DFT results

compound	space group	system	experiment	theory	remark	result
Mg-Sc-Cu compound Mg2Sc2Cu3	#166	-	-	OFR2	doubtful: it includes the strain energy of another functional's geometry	formation energy from the elements -0.13 eV atom⁻¹
Sr-Ir-Al compound Sr2IrAl	#160	-	-	G0W0@r2SCAN	-	G0W0 quasiparticle lifetime of electrons 2 eV above the Fermi level 2.8 fs; inelastic mean free path of electrons at 2 eV from one-shot GW 1.1 nm; inelastic mean free path of electrons at 5 eV from one-shot GW 0.3 nm; quasihole lifetime at 2 eV from one-shot GW 8.3 fs; inelastic mean free path (IMFP) of 2 eV holes from G₀W₀ 1.3 nm
Pa-Pt-Al compound PaPt2Al	#194	-	-	DFT (r2SCAN)	-	absorption cross section per unit volume of a small sphere in water from 400 to 700 nm 15 μm²/μm³; absorption cross section per unit volume of a small sphere in water from 700 to 1350 nm 6.1 μm²/μm³
La2Au4InSn3	P-4m2	119Sn Mössbauer spectrum	-	DFT (r2SCAN)	-	mean IS (vs. CaSnO3 or SnO2) 1.77 mm/s
magnesium zirconium molybdenum nitride (Mg2ZrMoN4)	#10	-	-	AM05	-	calculated E_gap 0.00 eV
tetragonal zinc fluoride (100) contacted by cubic yttrium antimonide (100)	-	-	-	r2SCAN+rVV10 with HSE06 band edges	this method failed a lab check: a barrier's change between two metals on one substrate	electron injection barrier 0.47 eV; hole injection barrier 5.68 eV
potassium ferrite (KFeO2)	#33	-	KFeO2 (Pbca): formation enthalpy -691 kJ/mol, or -1.79 eV/atom (298 K, thermochemical tables)	r2SCAN+U	-	formation energy from the elements -1.79 eV atom⁻¹
rubidium magnesium chloride (Rb4MgCl6)	#167	-	-	r2SCAN+rVV10	-	modulus of rigidity 12 GPa; Young's modulus 30 GPa